Computed values

Ni3CuAl2 (P4/mmm), (110) surface, 4.1 Å film by PBEsol+DMFT => electronic heat capacity coefficient γ 5.946 mJ/(mol K²)
MnAl3 (Pmmn, orthorhombic) by r2SCAN => energy above hull 20 meV/atom, cohesive energy 3.70 eV/atom, states at Fermi level 0.21 per eV per atom, unenhanced Sommerfeld coefficient 1.96 mJ/(mol K²), density 3.93 g/cm³ [experiment: MnAl3 (phase not stated): density = 3.896 g/cm³ (X-ray)]
digallium trisulfide (Ga2S3) (I41md, tetragonal) by r2SCAN+rVV10 => isochoric heat capacity (50 K) 30.5 J/(mol K), isochoric heat capacity (100 K) 60.5 J/(mol K), isochoric heat capacity (200 K) 96.5 J/(mol K), isochoric heat capacity (298 K) 110.0 J/(mol K), isochoric heat capacity (600 K) 121.0 J/(mol K), isochoric heat capacity (1000 K) 123.5 J/(mol K) [experiment: Ga2S3 (Cc): heat capacity = 25 cal/(mol K) (298 K)]
Rh3Co2 (Cmmm) by PBEsol+DMFT => electronic heat capacity coefficient γ 43.120 mJ/(mol K²)
Cm2CCl2 (P-3m1, trigonal) by r2SCAN+rVV10 => energy above hull 34 meV/atom, cohesive energy 5.34 eV/atom, states at Fermi level 0.05 per eV per atom, unenhanced Sommerfeld coefficient 0.14 ×10⁻⁴ k_B/K per atom, density 8.34 g/cm³, net moment 14 μB per formula unit
MgIn12Ga7 (R-3) by r2SCAN => cohesive energy 2.49 eV/atom, states at Fermi level 0.40 per eV per atom, unenhanced Sommerfeld coefficient 18.8 mJ/(mol K²), density 6.68 g/cm³
ScRuRhAl (Pmmm, orthorhombic) by r2SCAN => energy above hull 12 meV/atom, cohesive energy 5.75 eV/atom, states at Fermi level 0.38 per eV per atom, unenhanced Sommerfeld coefficient 3.56 mJ/(mol K²), density 7.78 g/cm³
scandium sesquioxide (Sc2O3) (R-3c, rhombohedral) by r2SCAN => vibrational entropy (50 K) 2.0 J/(mol K), vibrational entropy (100 K) 12.5 J/(mol K), vibrational entropy (200 K) 47.5 J/(mol K), vibrational entropy (298 K) 81.0 J/(mol K), vibrational entropy (600 K) 156.0 J/(mol K), vibrational entropy (1000 K) 217.0 J/(mol K) [experiment: Sc2O3 (Ia-3): standard entropy = 77 J/(mol K) (298.15 K, evaluated compilation)]
YTi2Rh4Al (R-3m, rhombohedral) by r2SCAN => energy above hull 92 meV/atom, cohesive energy 5.72 eV/atom, states at Fermi level 1.08 per eV per atom, unenhanced Sommerfeld coefficient 20.32 mJ/(mol K²), density 8.07 g/cm³
HoH3 (P-3c1) by r2SCAN => energy above hull 0.0 meV/atom, states at Fermi level 0.006 per eV per atom, unenhanced Sommerfeld coefficient 0.052 mJ/(mol K²), density 7.53 g/cm³ [experiment: density = 7.4 g/cm³ (hexagonal)]
NbRh6In5 (Cmmm) by r2SCAN => energy above hull 12 meV/atom, cohesive energy 4.77 eV/atom, states at Fermi level 0.38 per eV per atom, unenhanced Sommerfeld coefficient 10.8 mJ/(mol K²), density 10.83 g/cm³
TaRuAl (Cmcm, orthorhombic) by PBEsol+DMFT => electronic heat capacity coefficient γ 2.787 mJ/(mol K²)
rock-salt aluminium nitride (AlN) by r2SCAN, harmonic, at constant volume => harmonic heat capacity at 298 K by r2SCAN 31.4 J/(mol K) [experiment: AlN (P63mc): heat capacity = 30.2 J/(mol K) (ceramic, 300 K)]
Ca2GeS4 (Pnma, orthorhombic) by r2SCAN+rVV10 => vibrational entropy (50 K) 18.9 J/(mol K), vibrational entropy (100 K) 61.6 J/(mol K), vibrational entropy (200 K) 142.8 J/(mol K), vibrational entropy (298 K) 202.3 J/(mol K), vibrational entropy (600 K) 317.8 J/(mol K), vibrational entropy (1000 K) 405.3 J/(mol K)
V4CrFe (P4/mmm, tetragonal) by PBEsol+DMFT => electronic heat capacity coefficient γ 11.466 mJ/(mol K²)
Sc6RuGe2 (P-62m) by r2SCAN => energy above hull 38 meV/atom, cohesive energy 4.92 eV/atom, states at Fermi level 0.53 per eV per atom, unenhanced Sommerfeld coefficient 11.25 mJ/(mol K²), density 4.66 g/cm³
MoPtGa (Cmmm, orthorhombic) by PBEsol+DMFT => electronic heat capacity coefficient γ 4.083 mJ/(mol K²)
ZrTaMo2 (Fm-3m) by PBEsol => lowest optical phonon at the zone centre (negative if imaginary) 176.0 cm⁻¹, mean linear thermal expansion coefficient at 300 K 6.829 10⁻⁶/K, mean Grüneisen parameter at 300 K 1.746, heat capacity at constant pressure at 300 K 98.88 J/(mol K), entropy at 298.15 K 137.24 J/(mol K)
vanadium(IV) selenide (VSe2) (R3m, rhombohedral), at 4 GPa by PBEsol+DMFT => electronic heat capacity coefficient γ 12.903 mJ/(mol K²)
WRuNi2 (I4/mmm, tetragonal) by PBEsol+DMFT => electronic heat capacity coefficient γ 10.976 mJ/(mol K²)
TaVGaC (P-3m1, trigonal) by r2SCAN => energy above hull 27 meV/atom, cohesive energy 6.33 eV/atom, states at Fermi level 0.48 per eV per atom, unenhanced Sommerfeld coefficient 4.52 mJ/(mol K²), density 9.97 g/cm³, formation energy with spin-orbit coupling -0.558 eV/atom
zincblende magnesium selenide (MgSe) by PET-OMAD-S (machine-learned potential) => mean linear thermal expansion coefficient at 300 K 5.915 10⁻⁶/K, mean Grüneisen parameter at 300 K 0.537, heat capacity at constant pressure at 300 K 46.32 J/(mol K), entropy at 298.15 K 69.34 J/(mol K) [experiment: MgSe (rock salt, Fm-3m): heat capacity = 47.98 J/(mol K) (298 K), standard entropy = 62.76 J/(mol K) (298 K)]
Sc2RhSi2 (P4/mbm) by r2SCAN => energy above hull 20 meV/atom, cohesive energy 5.61 eV/atom, states at Fermi level 0.57 per eV per atom, unenhanced Sommerfeld coefficient 6.70 mJ/(mol K²), density 4.99 g/cm³
LaMg8Pd4 (I4/mmm) by r2SCAN => energy above hull 51 meV/atom, cohesive energy 3.10 eV/atom, states at Fermi level 0.49 per eV per atom, unenhanced Sommerfeld coefficient 15.1 mJ/(mol K²), density 4.99 g/cm³